First-principles data

Task: estimate the DFT (r2SCAN) result for cubic SrF2 [Fm-3m] (remark: a coarse k-mesh leaves it low).
Answer: high-frequency dielectric constant 2.2
Measurements on SrF2 (Fm-3m) find an electronic permittivity of 2.08 (square of refractive index, labelled sodium D line).

Q: What does hybrid DFT (HSE06) give for AuGaS2 [Cc]?
A: The high-frequency dielectric constant is 6.38, the real part of the refractive index is 2.53, the birefringence δ is 0.168, the normal-incidence reflectance below the band gap is 0.187 and the electronic polarizability volume is 13.5 Å³ per formula unit.

Task: estimate the r2SCAN and r2SCAN+rVV10 result for rhombohedral MgC2S2O6F6 [R-3].
Answer: high-frequency dielectric constant 2.11, ionic permittivity 1.16, real part of the refractive index 1.45, birefringence δ 0.009, normal-incidence reflectance below the band gap 0.034 and electronic polarizability volume 13.8 Å³ per formula unit

Task: estimate the hybrid DFT (HSE06) result for monoclinic TeO2 [C2/c].
Answer: high-frequency dielectric constant 4.28, real part of the refractive index 2.07, birefringence δ 0.384, normal-incidence reflectance below the band gap 0.121 and electronic polarizability volume 5.73 Å³ per formula unit
As measured, TeO2 (P41212) has a refractive index of 2.26 (at 633 nm). As measured, TeO2 (alpha, tetragonal paratellurite, P41212) has an electronic permittivity of 5.38 (single crystal, along c, 300 K, FT-IR reflectance). As measured, TeO2 (tellurite, Pbca) has a size of the birefringence of 0.35 (single crystal, at 671 nm).